Simulation summary

## RuNi₄Hf [#216]
r2SCAN results
Hf magnetic moment: -0.16 μB
Ni magnetic moment: 0.55 μB
Ru magnetic moment: 1.01 μB

## SnPbSSe [#10], [100] axis strained uniaxially by -1.5%
PET-OMat-S (machine-learned potential) results
remark: without LO-TO splitting
highest Γ-point phonon frequency: 196 cm-1

## MnNa₄SbO₆ [#1]
r2SCAN+U shifted to the HSE06 gap results
direct optical absorption onset E_onset at 1 μm⁻¹: 2.91 eV
calculated energy difference ΔE (absorption onset minus band gap): 0.06 eV
direct optical absorption onset E_onset at 10 μm⁻¹: 4.42 eV
optical absorption coefficient for vertical transitions at a wavelength of 589 nm: 0.00 per μm
photovoltaic efficiency limit of a 0.5 μm film from direct optical transitions: 3.9 %

## ZnRb₂O₂ [#139]
r2SCAN results
crystallographic density Dx: 3.860 g/cc
mean distance to the closest neighbouring atom: 2.174 angstrom
unit-cell edge length a: 4.124 angstrom
c: 13.57 angstrom
mean bond length between the Rb site and its 5 nearest neighbours: 2.925 angstrom

## chalcopyrite ZnSiSb₂, antimony interstitial (Sbᵢ)
r2SCAN+rVV10 with HSE06 band edges results
E(+1/0) - E_VBM: 0.28 eV
E_CBM - E(+1/0): 0.90 eV
E(0/−1) - E_VBM: 0.54 eV
E_CBM - E(0/−1): 0.64 eV

## Gd2Co7-type Ni₇Y₂
r2SCAN results
remark: metallic, and in good metals electrons carry most of the heat
B/G: 2.34
P-wave velocity VP: 5.48 km s⁻¹
transverse sound velocity: 2.86 km s⁻¹
average sound speed v_avg: 3.20 km s⁻¹
Debye characteristic temperature: 397 K
minimum lattice thermal conductivity κ_min: 1.1 W/(m·K)

## GdWN3 [Pna21]
r2SCAN results
max. atomic moment: 6.87 μB
μ_0M_s: 0.00 T
energy change from FM to the most stable non-FM ordering: -3 meV per magnetic atom

## K₃SbI₆ [#14]
r2SCAN+rVV10 results
band center ε_5p − E_VBM of occupied I states: -1.21 eV

## Ca2MgPAs [Cmc21]
PBEsol results
min. optical phonon freq. at Γ (imag. as negative): 95.27 cm-1
⟨ε∞⟩: 8.764
lattice thermal conductivity at 300 K, averaged over x, y and z: 3.131 W/(m·K)
directionally averaged lattice thermal conductivity at 300 K without isotope scattering: 3.159 W/(m·K)
directionally averaged long-wavelength refractive index: 2.961

## Zn₂Ru₂CaB [#123]
r2SCAN results
real part of the dielectric function at 633 nm: 6.3
imaginary part of the relative permittivity at 633 nm: 9.3

## Zn₄RhNi₅ [#123]
r2SCAN results
Rh magnetic moment: 0.87 μB

## B20 NiSi [P213]
r2SCAN results
formation energy: -0.37 eV/atom
measured: NiSi (Pnma): formation enthalpy = -86.3 kJ/mol, or -0.447 eV/atom

## Ga₅MnSc₆ [#71], lutetium incorporated on the scandium sublattice (LuSc) (next to 6 Ga, 2 Mn and 6 Sc), site fraction 1/12
SG4 results
density of states within about 0.4 eV of the Fermi energy: 0.434 states/eV per atom

## Ru₄Co₂₅ [#217]
r2SCAN results
crystallographic density Dx: 9.51 g/cc
E_coh: 4.90 eV/atom
DOS at the Fermi level: 0.65 per eV per atom

## Sn₂Ga₆In [#12]
r2SCAN results
real part of the dielectric function at 633 nm: -30
imaginary part of the relative permittivity at 633 nm: 36

## Ir₅Fe₄V₄ [#87]
r2SCAN results
electron occupation of the 3d subshell per vanadium atom: 3.9
centre of gravity of the occupied V 3d states with respect to the Fermi energy: -2.32 eV
electron occupation of the 3d subshell per iron atom: 6.6
centre of gravity of the occupied Fe 3d states with respect to the Fermi energy: -2.99 eV
electron occupation of the 5d subshell per iridium atom: 8.0
centre of gravity of the occupied Ir 5d states with respect to the Fermi energy: -3.62 eV